Calculated properties

compound	space group	system	functional	computed band gap [eV]	experimental value
K2TiCl2I4	C2/m, #12	-	evGW@r²SCAN	3.78	-
Ag2PdF8	P2_1/c, #14	-	HSE06	2.28	-
Rh6Pt	C2/m, #12	ε_[010] = +0.8%, uniaxial	HSE06	0.00	-
Ba2Rh	P-3m1, #164	-	r²SCAN	0.00	-
AgNa2BiBr6	R3, #146	-	r²SCAN	2.67	-
Li4YbN2	I4_1/amd, #141	-	HSE06	0.79	-
MgAl2SbAsSe4	R3m, #160	-	HSE06	1.71	-
Ba2ScO3F	P4/nmm	-0.8% uniaxial strain along [001]	GGA-PBEsol	3.62	-
Ca2AuTe	Cmcm, #63	-	HSE06	0.00	-
NbV3Mo2Si2	Pmm2	+1% uniaxial strain along [010]	r²SCAN+SOC	0.00	-
C2Cl4N3P	Cmcm	+1.5% biaxial strain in the (010) plane	HISS	5.48	-
In4SnSe4	Pa-3, #205	-	HSE06	1.62	band gap = 1.6 eV (powder, diffuse reflectance UV-visible spectroscopy)
ScInN2	R-3m	at 3 GPa	r²SCAN	2.27	-
AgS2TaO7	Cmcm, #63	-	HSE06+D3(BJ)	3.59	-
Na6FeS4	P6_3mc, #186	-	HSE06	2.43	-
Mn3GeTe4	I-42m	on the lattice of Cu3GeTe4	HSE06	0.00	-
Na4BaAs2	R-3m, #166	(10-11)-oriented surface, film 12.8 angstroms in thickness	HSE06	0.48	-
Cd4ZnTe5	I-4	-	HSE06	1.63	Cd4ZnTe5 (alloy, F-43m): band gap = 1.57 eV (300 K, optical transmission cut-on)
ilmenite-type zinc metagermanate	-	-	optB88-vdW	2.03	-
Rb2NaGaBi2	Ibam, #72	-	HSE06	0.71	-
ordered Hf0.5Ti0.5Ir2Zn	I-4m2, #119	-0.8% equibiaxial strain in (001)	GGA-PBEsol	0.00	-
SrLiSbTe3	P2_1/m, #11	-	HSE06	1.33	-
V3O4	I4_1/amd, #141	-	r²SCANh	1.22	-
ordered Ta0.125Nb0.875	I4/mmm, #139	-	r²SCAN	0.00	-